| formula | space group | system | functional | remark | result | observed |
|---|---|---|---|---|---|---|
| Sr₂Ta₂O₇ | C2/m, monoclinic | - | SevenNet-0 (machine-learned potential) | - | volume 18.3 Å³ per atom | Sr2Ta2O7 (Cmc21): volume 13.84 Å³/atom (diffraction) |
| MoFe₂Rh₅ | I4/mmm, tetragonal | - | r2SCAN | - | mean Bader basin volume (Mo) 12.6 Å³; mean Bader basin volume (Fe) 10.4 Å³; mean Bader basin volume (Rh) 15.1 Å³ | - |
| Heusler Co₂MnGa | Fm-3m, cubic | - | MACE-MPA-0 (machine-learned potential) | without LO-TO splitting | highest zone-center phonon 223 cm⁻¹ | Co2MnGa (Fm-3m): highest zone-centre phonon 260 cm⁻¹ (film, room-temperature infrared reflectance and transmittance) |
| Mg₂NiIr₅B₂ | P4/mbm, tetragonal | (110) facet, outermost layer a half layer of Ni, subsurface MgIr₂ | r2SCAN | - | surface energy 2.16 J/m² | - |
| In(101)/InSe monolayer junction | - | - | r2SCAN+rVV10 | - | unrelaxed work of separation 0.355 J/m²; spacing 3.214 Å; work function of the contact 3.930 eV; change of vacuum level on adding the sheet 0.320 eV | - |
| half-Heusler TaCoSn | F-43m | - | GW (G0W0 from r2SCAN) | - | computed least direct gap 1.88 eV; quasiparticle weight at valence top 0.70; computed band gap with spin-orbit coupling 1.16 eV; computed least direct gap with spin-orbit coupling 1.62 eV | - |
| CaFeZnP | P4/nmm, tetragonal | - | r2SCAN | - | shear modulus 23.4 GPa; Young's modulus 61.6 GPa; Poisson ratio 0.32; density 4.24 g/cm³; hydrostatic bulk modulus 55.7 GPa; universal anisotropy index 1.9 | - |
| U3Si | I4/mmm | - | r2SCAN+SOC | - | formation energy -0.26 eV per atom | U3Si (I4/mcm): formation enthalpy -22 kcal/mol (298 K) |
| Tl₂AuSbBr₆ | P1, triclinic | - | r2SCAN+rVV10 | - | field gradient Vzz (Sb) 1.70 ×10²¹ V/m²; field gradient's asymmetry (Sb) 0.84; quadrupole coupling size (Sb) 22.4 MHz; highest NQR line (Sb) 6.07 MHz | - |
| ThRhGa | P-62m, hexagonal | - | r2SCAN | - | vibrational free energy (50 K) 20 meV/atom; vibrational free energy (100 K) 14 meV/atom; vibrational free energy (200 K) -12 meV/atom; vibrational free energy (298 K) -49 meV/atom; vibrational free energy (600 K) -210 meV/atom; vibrational free energy (1000 K) -482 meV/atom | - |
| BaCoInO4 | Pc | - | r2SCAN+U | - | density 6.27 g/cm³; energy above competing phases 61 meV/atom | - |
| CsAuTe | Pmma, orthorhombic | neutral Cs antisite on the Au site (Cs_Au), 24-atom cell, from the pure elements | r2SCAN+D4 | - | formation energy -0.39 eV | - |
| Ag4HgGe2S7 | Cc | - | HSE06 with spin–orbit coupling | - | undoped conductivity over relaxation time (900 K) 0.00034 ×10¹⁸ per Ω m s | - |
| K₂S₃ | Cmc2₁, orthorhombic | (100) facet, 7.2 Å film | LDA | - | computed band gap 1.65 eV | - |
| HfSe | Pnma, orthorhombic | - | r2SCAN | - | states at Fermi level with spin-orbit coupling 0.28 per eV per atom | - |
| VBr₃ | C2/m, monoclinic | - | r2SCAN+D3(BJ) | - | largest spin moment on one atom 1.907 μB | - |